Computed values

According to PBEsol+DMFT, Ru2RhCo4 (space group Cm) has an electronic specific-heat coefficient γ of 56.280 mJ/(mol K²).
According to r2SCAN, KNaTiO3 (space group C2/c) has a vibrational entropy at 50 K of 9.6 J/(mol K), a vibrational entropy at 100 K of 36.6 J/(mol K), a vibrational entropy at 200 K of 90.6 J/(mol K), a vibrational entropy at 298 K of 134.4 J/(mol K), a vibrational entropy at 600 K of 226.2 J/(mol K) and a vibrational entropy at 1000 K of 300.0 J/(mol K).
According to r2SCAN, Zn6As5 (space group R-3c) has an E_hull of 59 meV/atom, a cohesive energy of 2.27 eV per atom, a total DOS at the Fermi energy of 0.39 per eV per atom, a γ_band of 10.2 mJ/(mol K²) and a mass density of 6.03 g/cc.
At the r2SCAN level, Hf3Rh4Zn (space group R-3m) shows an E_hull of 43 meV/atom, a cohesive energy of 6.17 eV per atom, a total DOS at the Fermi energy of 0.79 per eV per atom, a γ_band of 14.96 mJ/(mol K²), a mass density of 12.89 g/cc and a formation energy E_f calculated with spin–orbit coupling (SOC) of -0.886 eV per atom.
According to r2SCAN+rVV10, HfZr2Se6 (space group P-3m1) has a vibrational entropy at 50 K of 37.8 J/(mol K), a vibrational entropy at 100 K of 117.9 J/(mol K), a vibrational entropy at 200 K of 244.8 J/(mol K), a vibrational entropy at 298 K of 328.5 J/(mol K), a vibrational entropy at 600 K of 481.5 J/(mol K) and a vibrational entropy at 1000 K of 595.8 J/(mol K).
At the r2SCAN level, YPd4AuAl2 (space group I4/mmm) shows an E_hull of 0.0 meV/atom, a cohesive energy of 4.81 eV per atom, a total DOS at the Fermi energy of 0.21 per eV per atom, a γ_band of 4.00 mJ/(mol K²), a mass density of 9.89 g/cc and a formation energy E_f calculated with spin–orbit coupling (SOC) of -0.923 eV per atom.
At the r2SCAN+rVV10 level, In2Bi (space group Immm) shows an E_hull of 44 meV/atom, a cohesive energy of 2.60 eV per atom, a total DOS at the Fermi energy of 0.50 per eV per atom, a γ_band of 3.57 mJ/(mol K²), a mass density of 8.45 g/cc and a formation energy E_f calculated with spin–orbit coupling (SOC) of 0.016 eV per atom. In experiments on In2Bi (P63/mmc), the Sommerfeld coefficient is 10.62 mJ/(mol K²) (at a low temperature, by relaxation calorimetry, on a polycrystal).
At the r2SCAN level, BaCu3O4 (space group Cmmm) shows a vibrational entropy at 50 K of 19.2 J/(mol K), a vibrational entropy at 100 K of 60.8 J/(mol K), a vibrational entropy at 200 K of 139.2 J/(mol K), a vibrational entropy at 298 K of 200.8 J/(mol K), a vibrational entropy at 600 K of 326.4 J/(mol K) and a vibrational entropy at 1000 K of 424.8 J/(mol K).
According to r2SCAN, V4Co2C (space group Fd-3m) has an E_hull of 20 meV/atom, a cohesive energy of 5.42 eV per atom, a total DOS at the Fermi energy of 0.54 per eV per atom, a γ_band of 8.96 mJ/(mol K²) and a mass density of 6.94 g/cc.
At the r2SCAN+rVV10 level, As0.07Se0.6S0.33 glass (remark: a learned potential made the glass) shows a vibrational contribution to the entropy at 300 K of 4.87 k_B per atom and a zero-point energy (ZPE) of 30.5 meV/atom.
At the r2SCAN+rVV10 level, SiAlMgZrOxNy glass (Si:Al:Mg:Zr = 61:15:13:11, O:N = 55:45) (remark: a learned potential made the glass) shows a vibrational contribution to the entropy at 300 K of 1.58 k_B per atom and a zero-point energy (ZPE) of 98.1 meV/atom.
At the PBEsol+DMFT level, TiNb2Mn3 (space group P4/mmm) (under uniaxial strain of +1% in the [100] direction) shows an electronic specific-heat coefficient γ of 20.688 mJ/(mol K²).